B2 NiMn in Pm-3m by PBEsol+SOC → total magnetic moment per atom 2.14 μ_B/atom
C17H17BrClNO3 in P-1 by HSE06 hybrid DFT → calculated band-gap energy 3.73 eV
ZrP2O6F2 in P-3m1, two-dimensional structure, 2-layer slab by SevenNet-0+D3(BJ) (machine-learned potential) → energy of cleavage 0.33 J/m²
Sn2O3 in C2/m by HSE06 hybrid DFT → optical dielectric constant 5.03, index of refraction (n) 2.24, double refraction 0.568, sub-bandgap reflectance 0.147, α_e 10.7 Å³ per formula unit
Ca(OH)2 in P-3m1 by r2SCAN meta-GGA → rigidity modulus μ of the isotropic aggregate 22.8 GPa, isotropic Young's modulus 57.1 GPa, isotropic Poisson ratio ν 0.249, elastic stiffness c11 109 GPa, elastic stiffness c12 34.7 GPa, elastic stiffness c13 12.1 GPa; vs observed: shear modulus 21.2 GPa (single crystal, Brillouin scattering), Young's modulus 51.4 GPa (single crystal, Brillouin scattering), Poisson's ratio 0.305, C11 99.28 GPa (portlandite), C12 30.2 GPa (single crystal, Brillouin scattering), C13 8.4 GPa (single crystal, Brillouin scattering)
SrCuZn in C2/m by r2SCAN meta-GGA → stiffness coefficient c44 17.1 GPa, stiffness coefficient c55 10.1 GPa, stiffness coefficient c66 23.5 GPa, stiffness coefficient c15 -0.4 GPa, stiffness coefficient c25 0.7 GPa, stiffness coefficient c35 -10.0 GPa
Li2SrCaBi2 in P-3m1 by DFT (PBEsol) → bulk modulus K 34 GPa
F interstitial at the TiSi(010)/Si(110) interface, 1.59·10¹⁴ at./cm² by r2SCAN meta-GGA (remark: another sort of site lies lower; the contact is strongly strained; an idealized interface; this method failed its lab check) → energy of an interstitial in bulk Si relative to the main interface site 1.76 eV, ΔE vs. main interface site (Si site, atomic layer 1 of Si) -0.07 eV, energy change on moving from the main interface site to an interstitial site in the interface 0.00 eV, ΔE_site (Si-substitutional, at interface, main interface site = 0) -0.01 eV, relative energy of an interstitial in the bulk of TiSi (main interface site as zero) 2.92 eV, site energy when replacing silicon in the interior of TiSi, with the main interface site taken as zero 2.06 eV
HgMnIO6 in C2 by r2SCAN meta-GGA → magnitude of the I quadrupole coupling constant 98.4 MHz, frequency of the uppermost I NQR line 29.3 MHz
Im-3m Li(111) on Fddd TiSi2(010) by r2SCAN+rVV10 → interfacial work of separation 1.98 J/m², smallest cross-interface atomic separation 2.54 Å, Φ(Li) − Φ(TiSi2) -1.69 eV
YIrGe in P-62m by r2SCAN meta-GGA → unscreened intraband plasma energy 4.26 eV, lowest unscreened intraband plasma energy over electric-field directions 1.54 eV, energy of the lowest-lying plasmon 15.90 eV, solar absorptivity of the opaque material 46 %, luminous transmittance T_lum for a 10 nm thin film 38 %, width of the photon-energy range with hyperbolic dispersion 0.75 eV
LaY2F3At6 in Cm by PET-MAD-S 1.6+D3(BJ) (machine-learned potential) → lowest optical-branch frequency at the BZ center (negative for an imaginary mode) 41.48 cm-1
SrCa2Ag9 in R-3m by r2SCAN meta-GGA → Drude plasma frequency 4.32 eV, square root of the mean-square Fermi velocity 6.62 ×10⁵ m/s, ρ_0 × λ 19.1 ×10⁻¹⁶ Ω m², ω_p,min 4.13 eV, max. plasma freq. 4.67 eV, ρλ product along the best axis 17.6 ×10⁻¹⁶ Ω m²
beta-Si3N4, Si vacancy next to a Hf dopant on a Si site (VSi–HfSi) by HSE06 hybrid DFT (remark: Hf_Si–v_Si(0) can rearrange into a lower defect; the host may rearrange around Hf_Si–v_Si(0); Hf_Si–v_Si can rearrange into a lower defect) → total magnetization for charge state q = 0 2 μB
V4Al5 in I4/mmm by r2SCAN meta-GGA → product of resistivity and electron mean free path along the least favourable axis 29.7 ×10⁻¹⁶ Ω m²
Y2Pd4AlSi3 in P-4m2 by r2SCAN meta-GGA → N_4d(E_F) of Y in states/(eV·Y atom) 0.75, N_4d(E_F) of Pd in states/(eV·Pd atom) 0.27, N_3p(E_F) of Al in states/(eV·Al atom) 0.38, N_3p(E_F) of Si in states/(eV·Si atom) 0.43